Computed values

Within r²SCAN+rVV10, a random alloy of HfS0.481Se1.519 (P-3m1) is found to have a formation energy per atom of -1.61 eV/atom.
B4N3As (Amm2) was studied in RPA@r²SCAN, where its formation energy per atom equals -0.29 eV/atom.
Within r²SCAN+rVV10, C17H16O4S (Cc) is found to have a formation energy per atom of -0.20 eV/atom.
KSiB3 (R-3m, No. 166) was studied in r²SCAN+rVV10, where its formation energy per atom equals -0.11 eV/atom.
Within BLYP, CuHg(SeO3)2 (P21/c, No. 14) (remark: it relaxed far from the starting structure) is found to have a formation energy per atom of -0.62 eV/atom.
D024 HfPd3 (P63/mmc) was studied in MS2, where its formation energy per atom equals -0.89 eV/atom. In experiments on HfPd3 (P63/mmc), the formation enthalpy is -354 kJ/mol.
Within r²SCAN+U, Rb3MnO4 (rubidium manganese oxide) (C2, No. 5) is found to have a formation energy per atom of -1.74 eV/atom.
Within r²SCAN+rVV10, CsLaSiSe4 (P21, No. 4) is found to have a formation energy per atom of -1.54 eV/atom.